Computed values

When Ti(0001) on LiYF4(112) (scheelite structure) is calculated with r²SCAN+rVV10 (remark: this method failed a lab check: a work of adhesion's change between two substrates), the reversible work per unit area to separate the interface into two free surfaces is 1.17 J/m2, the work of adhesion (capped at twice the metal surface energy) is 1.17 J/m2 and the angle of contact is 121 °.

When V(C<sub>4</sub>O<sub>4</sub>)F·2H<sub>2</sub>O (P2<sub>1</sub>/c) is calculated with r²SCAN+U+rVV10, the B<sub>0</sub> is 36 GPa.

When rock-salt barium monoxide is calculated with r²SCAN+rVV10, the mean atomic volume is 21.0 Å3/atom.

We ran RS-DDH on C<sub>12</sub>H<sub>6</sub>Se<sub>6</sub> (C2/c) (at 2 GPa) and found that its calculated direct gap E<sub>g</sub>,dir is 1.936 eV.

We ran r²SCAN+SOC on RbSrNbS4 (P21/m) and found that its SOC-induced valence-band spin splitting is 0.00 meV, its spin-splitting coefficient α<sub>VB</sub> is 0.00 eV Å, its conduction-band spin splitting is 0.00 meV and its spin-splitting coefficient α for conduction electrons is 0.00 eV Å.

When aluminum on the tin site (Al<sub>Sn</sub>) in Mg<sub>2</sub>SnGeP<sub>4</sub> (I-4) is calculated with HSE06 (remark: further charges may be stable), the (0/-) level relative to the valence band maximum is 0.06 eV and the (0/-) level's depth below the conduction band minimum is 2.21 eV.

We ran DD-RSH-CAM on Li on Mg's site in Mg2GeO4 (Pnma) (site 4a at 0 0 0) (remark: further charges may be stable) and found that its (0/-) level relative to the valence band maximum is 2.67 eV and its (0/-) level's depth below the conduction band minimum is 4.95 eV.

When ThBe<sub>13</sub> (Fm-3c) is calculated with r²SCAN, the density of states at the Fermi energy is 0.17 per eV per atom.

We ran r²SCAN on Y<sub>4</sub>AuC<sub>2</sub>Sb (P-6m2) and found that its wavelength of the dip in reflectivity is 700 nm and its reflectivity at the dip wavelength is 43 %.

We ran r²SCAN on calcium zirconium oxide (CaZrO<sub>3</sub>) (R3c) and found that its energy above hull (E<sub>hull</sub>) is 12 meV per atom, its E<sub>coh</sub> is 6.84 eV atom⁻¹ and its mass per unit volume is 4.49 g cm⁻³. When CaZrO3 (perovskite type, Pnma) is measured, the density is 4.621 g/cm³ (X-ray cell volume).

When Mg<sub>30</sub>NiVO<sub>32</sub> (P4/mmm) is calculated with r²SCAN+U, the energy separation to the next valence band of the same spin is 0.00 eV.

We ran r²SCAN on K<sub>2</sub>SnBi (Pbcm) and found that its current spin polarization P (majority minus minority) is 0.00 %, its smallest principal value of the plasma frequency tensor is 0.56 eV, its plasma frequency maximized over polarization directions is 3.61 eV, its bulk resistivity times mean free path, ρ<sub>0λ</sub> is 81.5 10⁻¹⁶ Ω m², its ρλ along the best axis is 32.8 10⁻¹⁶ Ω m² and its resistivity times electron mean free path along the axis where the product is largest is 397.7 10⁻¹⁶ Ω m².

We ran r²SCAN on Hf<sub>3</sub>CoIrCuAl<sub>3</sub> (P-6) and found that its net magnetization is 0.05 μ_B/atom.

We ran r²SCAN+rVV10 on C<sub>6</sub>H<sub>8</sub>Cl<sub>2</sub>O<sub>4</sub>Pb<sub>2</sub> (P2<sub>1</sub>/c) and found that its elastic constant C<sub>11</sub> is 44.9 GPa, its elastic constant C<sub>12</sub> is 37.2 GPa, its elastic constant C<sub>13</sub> is 23.0 GPa, its elastic constant C<sub>22</sub> is 62.2 GPa, its elastic constant C<sub>23</sub> is 29.4 GPa and its elastic constant C<sub>33</sub> is 56.7 GPa.

We ran r²SCAN+rVV10 with HSE06 band edges on a hydrogen interstitial (H<sub>i</sub>) in strontium indium sulfide (SrIn<sub>2</sub>S<sub>4</sub>) (Fddd) and found that its (+/-) level relative to the valence band maximum is 2.20 eV and its (+/-) level's depth below the conduction band minimum is 1.02 eV.

We ran r²SCAN with HSE06 band edges on magnesium on the aluminum site (Mg<sub>Al</sub>) in La<sub>2</sub>ScAlO<sub>6</sub> (P2<sub>1</sub>/c) and found that its unpaired electron count at charge +1 is 0.00, its unpaired electron count at charge 0 is 1 and its unpaired electron count at charge -1 is 0.00.

We ran PET-OMat-S (machine-learned potential) on La<sub>2</sub>AsSe (Fmmm) and found that its heat of formation is -1.83 eV atom⁻¹.

When lanthanum sesquisulfide (La<sub>2</sub>S<sub>3</sub>) (Pnma) is calculated with r²SCAN, the heat of formation is -2.52 eV atom⁻¹. When it is measured, the formation enthalpy is -1184 kJ/mol.

When HoCo3B2 (P6/mmm) is calculated with r²SCAN (remark: The state that began with all its spins parallel has moments of quite other sizes, and lies 16 meV per spin above this order in r2SCAN, which is far less than in the model. So its spins don't follow the model, and none of these values can be relied on), the mean combined spin moment of each Co atom and the polarization it induces is 0.41 μ_B.

We ran r²SCAN with HSE06 band edges on SiO2 on Si0.5Ge0.5(001) (remark: the glass was annealed by switching bonds; this method missed its lab check) and found that its valence-band offset ΔE<sub>v</sub> (barrier for holes) is 3.68 eV.

We ran HSE06+D3 on arsenic oxychloride (AsOCl) (P4/nmm) (on the lattice of SbOCl) and found that its calculated band-gap energy is 2.28 eV.

We ran HSE06+SOC on the CdTe/Zn<sub>0.25</sub>Cd<sub>0.4375</sub>Mg<sub>0.3125</sub>Te interface, coherently strained to (001)-oriented CdTe and found that its electron barrier from the first layer into the second layer is 0.343 eV, its hole barrier from the first layer into the second layer is 0.132 eV, its calculated E<sub>g</sub>(first layer) is 1.27 eV and its calculated E<sub>g</sub>(second layer) is 1.74 eV.

We ran r²SCAN on Ca2IrPdSn4 (Amm2) and found that its nearest-neighbour Ir–Sn distance is 2.75 Å, its nearest-neighbour Pd–Sn distance is 2.77 Å, its nearest-neighbour Ca–Pd distance is 3.03 Å and its nearest-neighbour Ca–Ir distance is 3.04 Å.

When Hf4ZrTi3O4 (Cm) (-0.8% biaxial strain in the (010) plane) is calculated with r²SCAN, the mean density of states in a window of roughly ±0.4 eV centred on E<sub>F</sub> is 0.302 states/eV per atom, the strain energy per atom is 2.406 meV per atom and the mean biaxial stress (tension positive) is -3.228 GPa.